Q: What does DFT (PBEsol) give for CSi3 (P2/m, no. 10)?
A: The volume is 13 Å³/atom.

Q: What does DFT (r2SCAN) give for InAlBr4 (Pnna, no. 52)?
A: The volume is 35 Å³/atom.

Q: What does DFT (r2SCAN) give for CaC (calcium monocarbide) (P4/mmm, no. 123)?
A: The volume is 22 Å³/atom.

Q: What does DFT (r2SCAN) give for GdNi2 (Fd-3m)?
A: The volume is 15 Å³/atom.

Q: What does DFT (r2SCAN) give for KBiIF3 (C2/m, no. 12)?
A: The volume is 23 Å³/atom.

Task: estimate the DFT (r2SCAN) result for Pt3CrO8 (P63mc).
Answer: volume 12 Å³/atom

Task: estimate the DFT (PBEsol) result for Mg6GeO8 (Fm-3m, no. 225).
Answer: volume 10 Å³/atom

Task: estimate the HSEsol result for Cd2SnGeAs4 (I-42m).
Answer: volume 26 Å³/atom

Q: What does DFT (r2SCAN) give for SrMgRhSn2 (P4/nmm, no. 129)?
A: The volume is 25 Å³/atom.

Q: What does SevenNet-0 (machine-learned potential) give for Pd2Co3Ni2 (R3m)?
A: The volume is 13 Å³/atom.

Task: estimate the r2SCAN+U+rVV10 result for CsMnInI4 (P2_1/m, no. 11).
Answer: volume 43 Å³/atom

Q: What does EAM (force field) give for Co4Ag (R-3m, no. 166)?
A: The volume is 13 Å³/atom.

Q: What does DFT (r2SCAN) give for CuAuGe (P4/nmm, no. 129)?
A: The volume is 16 Å³/atom.

Task: estimate the r2SCAN+rVV10 result for Rb2CuSb (Cmcm).
Answer: volume 35 Å³/atom

Task: estimate the hybrid DFT (HSE06) result for Ca2CoGe2O7 (P-42_1m, no. 113).
Answer: volume 14 Å³/atom

Task: estimate the DFT-LDA result for SnGe12Si3 (Pm).
Answer: volume 22 Å³/atom

Measurements on Fe2P (P-62m) find a volume of 11.46 Å³/atom (295 K, diffraction).
Q: What does DFT (PBE) give for hexagonal diiron phosphide?
A: The volume is 11 Å³/atom.

When CsW3Br3Cl4 (P31c) is measured, the volume is 29.44 Å³/atom (diffraction).
Task: estimate the r2SCAN+U+rVV10 result for CsW3Br3Cl4 (P-31c, no. 163).
Answer: volume 29 Å³/atom

Q: What does DFT (r2SCAN) give for Hf2TiNi4As4 (Pm)?
A: The volume is 15 Å³/atom.

Task: estimate the hybrid DFT (HSE06) result for tetragonal tungsten bronze K3Li2Nb5O15 (P4/mbm, no. 127).
Answer: volume 13 Å³/atom

Q: What does HSEsol give for CdSiP2 (I-42d)?
A: The volume is 21 Å³/atom.

Q: What does EAM (force field) give for ZrTa2W8 (C2/m, no. 12)?
A: The volume is 17 Å³/atom.

Q: What does r2SCAN+rVV10 give for BiSb2S5 (C2, no. 5)?
A: The volume is 25 Å³/atom.

Q: What does PBEsol+D3 give for CsZnAs (C2/m)?
A: The volume is 31 Å³/atom.